First-principles data

Be₂Si₂As₃P [C2], at T = 300 K / r2SCAN / lattice thermal conductivity 91 W/(m K) / isotopically pure lattice thermal conductivity 92 W/(m K) / lattice thermal conductivity in 100 nm grains 20 W/(m K) / lattice thermal diffusivity 50 mm²/s / isochoric heat capacity 1.81 MJ/(m³ K) / heat capacity weighted anharmonic linewidth percent of frequency 0.28
CuNiGaF₆ [P3̄1c], at T = 300 K / r²SCAN+U / lattice thermal conductivity (a) 2.5 W/(m K) / lattice thermal conductivity (b) 2.5 W/(m K) / lattice thermal conductivity (c) 1.1 W/(m K)
CaAl2O4 [P21/m], at 600 K / r2SCAN / lattice thermal conductivity 8.1 W/(m K) / isotopically pure lattice thermal conductivity 8.1 W/(m K) / lattice thermal conductivity in 100 nm grains 6.4 W/(m K) / lattice thermal diffusivity 2.2 mm²/s / isochoric heat capacity 3.61 MJ/(m³ K) / heat capacity weighted anharmonic linewidth percent of frequency 2.5
Al₂CrS₄ [P1̄], at T = 300 K / r2SCAN / lattice thermal conductivity 3.0 W/(m K) / isotopically pure lattice thermal conductivity 3.0 W/(m K) / lattice thermal conductivity in 100 nm grains 2.5 W/(m K) / lattice thermal diffusivity 1.4 mm²/s / isochoric heat capacity 2.04 MJ/(m³ K) / heat capacity weighted anharmonic linewidth percent of frequency 5.5
Co₅RhO₈ [R3̄m], at T = 300 K / r²SCAN+U / lattice thermal conductivity 60 W/(m K) / isotopically pure lattice thermal conductivity 60 W/(m K) / lattice thermal conductivity in 100 nm grains 23 W/(m K) / lattice thermal diffusivity 20 mm²/s / isochoric heat capacity 2.98 MJ/(m³ K) / heat capacity weighted anharmonic linewidth percent of frequency 0.36
MgZnO₂ [Pmc2₁], at T = 300 K / r2SCAN / lattice thermal conductivity 33 W/(m K) / isotopically pure lattice thermal conductivity 35 W/(m K) / lattice thermal conductivity in 100 nm grains 16 W/(m K) / lattice thermal diffusivity 12 mm²/s / isochoric heat capacity 2.68 MJ/(m³ K) / heat capacity weighted anharmonic linewidth percent of frequency 0.83
double perovskite CaMnTi₂O₆ [P4₂mc], at T = 300 K / r²SCAN+U / lattice thermal conductivity (a) 3.9 W/(m K) / lattice thermal conductivity (b) 3.9 W/(m K) / lattice thermal conductivity (c) 3.3 W/(m K)
Ba2Ru3O10 [C2/m], at 600 K / r2SCAN / lattice thermal conductivity 1.1 W/(m K) / isotopically pure lattice thermal conductivity 1.1 W/(m K) / lattice thermal conductivity in 100 nm grains 1.0 W/(m K) / lattice thermal diffusivity 0.37 mm²/s / isochoric heat capacity 2.97 MJ/(m³ K) / heat capacity weighted anharmonic linewidth percent of frequency 7.4
Yb2O2S [P-3m1], at 300 K / r2SCAN / lattice thermal conductivity (a) 17 W/(m K) / lattice thermal conductivity (b) 17 W/(m K) / lattice thermal conductivity (c) 9.8 W/(m K)
Y2CrSbO7 [Imma], at 600 K / r²SCAN+U / lattice thermal conductivity 2.2 W/(m K) / isotopically pure lattice thermal conductivity 2.2 W/(m K) / lattice thermal conductivity in 100 nm grains 1.9 W/(m K) / lattice thermal diffusivity 0.69 mm²/s / isochoric heat capacity 3.18 MJ/(m³ K) / heat capacity weighted anharmonic linewidth percent of frequency 7.0
Tb3WO6(BO3) [P63], at 300 K / r2SCAN / lattice thermal conductivity 2.9 W/(m K) / isotopically pure lattice thermal conductivity 3.0 W/(m K) / lattice thermal conductivity in 100 nm grains 2.2 W/(m K) / lattice thermal diffusivity 1.2 mm²/s / isochoric heat capacity 2.52 MJ/(m³ K) / heat capacity weighted anharmonic linewidth percent of frequency 2.5
AgPtO₂ [P2/m], at T = 300 K / r2SCAN / lattice thermal conductivity 9.5 W/(m K) / isotopically pure lattice thermal conductivity 9.6 W/(m K) / lattice thermal conductivity in 100 nm grains 7.5 W/(m K) / lattice thermal diffusivity 3.9 mm²/s / isochoric heat capacity 2.41 MJ/(m³ K) / heat capacity weighted anharmonic linewidth percent of frequency 3.9
SrSiTeO6 [P312], at 300 K / r2SCAN / lattice thermal conductivity 11 W/(m K) / isotopically pure lattice thermal conductivity 11 W/(m K) / lattice thermal conductivity in 100 nm grains 7.0 W/(m K) / lattice thermal diffusivity 4.8 mm²/s / isochoric heat capacity 2.22 MJ/(m³ K) / heat capacity weighted anharmonic linewidth percent of frequency 0.94
SrCaMgSbAs [Cmc21], at 300 K / r²SCAN+rVV10 / lattice thermal conductivity 2.8 W/(m K) / isotopically pure lattice thermal conductivity 2.8 W/(m K) / lattice thermal conductivity in 100 nm grains 1.9 W/(m K) / lattice thermal diffusivity 2.1 mm²/s / isochoric heat capacity 1.35 MJ/(m³ K) / heat capacity weighted anharmonic linewidth percent of frequency 1.3
SrCuF4 [I4/mcm], at 300 K / r2SCAN / lattice thermal conductivity 3.7 W/(m K) / isotopically pure lattice thermal conductivity 3.7 W/(m K) / lattice thermal conductivity in 100 nm grains 2.7 W/(m K) / lattice thermal diffusivity 1.4 mm²/s / isochoric heat capacity 2.55 MJ/(m³ K) / heat capacity weighted anharmonic linewidth percent of frequency 3.9
GdV(PO₄)₂ [C2], at T = 300 K / r²SCAN+U / lattice thermal conductivity (a) 2.6 W/(m K) / lattice thermal conductivity (b) 3.9 W/(m K) / lattice thermal conductivity (c) 3.3 W/(m K)
RuO(PO₄) [C2/c], at T = 300 K / r2SCAN / lattice thermal conductivity (a) 14 W/(m K) / lattice thermal conductivity (b) 4.3 W/(m K) / lattice thermal conductivity (c) 14 W/(m K)
Sr₆CdZr(BO₃)₆ [R3̄], at T = 300 K / r2SCAN / lattice thermal conductivity 1.5 W/(m K) / isotopically pure lattice thermal conductivity 1.5 W/(m K) / lattice thermal conductivity in 100 nm grains 1.3 W/(m K) / lattice thermal diffusivity 0.64 mm²/s / isochoric heat capacity 2.26 MJ/(m³ K) / heat capacity weighted anharmonic linewidth percent of frequency 4.2
MgPt₃O₆ [Cmmm], at T = 300 K / r2SCAN / lattice thermal conductivity (a) 30 W/(m K) / lattice thermal conductivity (b) 23 W/(m K) / lattice thermal conductivity (c) 38 W/(m K)
CaHgO2 [R-3m], at 600 K / r2SCAN / lattice thermal conductivity 7.6 W/(m K) / isotopically pure lattice thermal conductivity 7.7 W/(m K) / lattice thermal conductivity in 100 nm grains 5.7 W/(m K) / lattice thermal diffusivity 3.3 mm²/s / isochoric heat capacity 2.28 MJ/(m³ K) / heat capacity weighted anharmonic linewidth percent of frequency 5.3
W₇MoSe₁₆ [P6̄m2], at T = 600 K / r²SCAN+rVV10 / lattice thermal conductivity 16 W/(m K) / isotopically pure lattice thermal conductivity 16 W/(m K) / lattice thermal conductivity in 100 nm grains 8.5 W/(m K) / lattice thermal diffusivity 8.1 mm²/s / isochoric heat capacity 1.96 MJ/(m³ K) / heat capacity weighted anharmonic linewidth percent of frequency 0.50
Rb2LiCoH6 [P-3m1], at 300 K / r2SCAN / lattice thermal conductivity 4.0 W/(m K) / lattice thermal conductivity in 100 nm grains 3.2 W/(m K) / lattice thermal diffusivity 2.7 mm²/s / isochoric heat capacity 1.52 MJ/(m³ K)
Ge₂TeS [P2₁/m], at T = 300 K / r2SCAN / lattice thermal conductivity 1.1 W/(m K) / isotopically pure lattice thermal conductivity 1.1 W/(m K) / lattice thermal conductivity in 100 nm grains 1.1 W/(m K) / lattice thermal diffusivity 0.72 mm²/s / isochoric heat capacity 1.58 MJ/(m³ K) / heat capacity weighted anharmonic linewidth percent of frequency 6.2
AgAl₃As₂Te₂ [P4̄m2], at T = 600 K / r²SCAN+rVV10 / lattice thermal conductivity (a) 1.7 W/(m K) / lattice thermal conductivity (b) 1.7 W/(m K) / lattice thermal conductivity (c) 0.54 W/(m K)
Ba₃GaN₃ [P6₃/m], at T = 300 K / r2SCAN / lattice thermal conductivity (a) 1.8 W/(m K) / lattice thermal conductivity (b) 1.8 W/(m K) / lattice thermal conductivity (c) 3.3 W/(m K)
MgZnGeO₄ [P4₁22], at T = 300 K / r2SCAN / lattice thermal conductivity 12 W/(m K) / isotopically pure lattice thermal conductivity 13 W/(m K) / lattice thermal conductivity in 100 nm grains 5.5 W/(m K) / lattice thermal diffusivity 4.1 mm²/s / isochoric heat capacity 3.02 MJ/(m³ K) / heat capacity weighted anharmonic linewidth percent of frequency 1.6
barium tungstate (BaWO₄) [P2₁/c], at T = 600 K / r2SCAN / lattice thermal conductivity (a) 0.93 W/(m K) / lattice thermal conductivity (b) 1.0 W/(m K) / lattice thermal conductivity (c) 0.75 W/(m K)
full-Heusler Co₂MnAl, at T = 300 K / r2SCAN (remark: metallic, and in good metals electrons carry most of the heat; the lattice part leaves out scattering by electrons, so may be too high) / lattice thermal conductivity 49 W/(m K) / isotopically pure lattice thermal conductivity 49 W/(m K) / lattice thermal conductivity in 100 nm grains 30 W/(m K) / lattice thermal diffusivity 15 mm²/s / isochoric heat capacity 3.21 MJ/(m³ K) / heat capacity weighted anharmonic linewidth percent of frequency 0.33
beta-gallium(II) sulfide [P6₃/mmc], at T = 300 K / r²SCAN+rVV10 / lattice thermal conductivity 27 W/(m K) / isotopically pure lattice thermal conductivity 29 W/(m K) / lattice thermal conductivity in 100 nm grains 12 W/(m K) / lattice thermal diffusivity 16 mm²/s / isochoric heat capacity 1.72 MJ/(m³ K) / heat capacity weighted anharmonic linewidth percent of frequency 0.49; vs experiment: thermal conductivity 10 W/(m K) (single crystal, in the basal plane, 295 K, steady-state heat flow)
Ba2Fe2OSe2F2 [I4/mmm], at 300 K / r2SCAN / lattice thermal conductivity (a) 3.8 W/(m K) / lattice thermal conductivity (b) 3.8 W/(m K) / lattice thermal conductivity (c) 2.0 W/(m K)
MnVSbO₆ [Pbcn], at T = 300 K / r²SCAN+U / lattice thermal conductivity 7.6 W/(m K) / isotopically pure lattice thermal conductivity 7.6 W/(m K) / lattice thermal conductivity in 100 nm grains 5.1 W/(m K) / lattice thermal diffusivity 2.8 mm²/s / isochoric heat capacity 2.75 MJ/(m³ K) / heat capacity weighted anharmonic linewidth percent of frequency 1.3
hafnium germanate (HfGeO₄) [I4₁/amd], at T = 300 K / r2SCAN / lattice thermal conductivity 13 W/(m K) / isotopically pure lattice thermal conductivity 13 W/(m K) / lattice thermal conductivity in 100 nm grains 8.0 W/(m K) / lattice thermal diffusivity 5.0 mm²/s / isochoric heat capacity 2.60 MJ/(m³ K) / heat capacity weighted anharmonic linewidth percent of frequency 1.4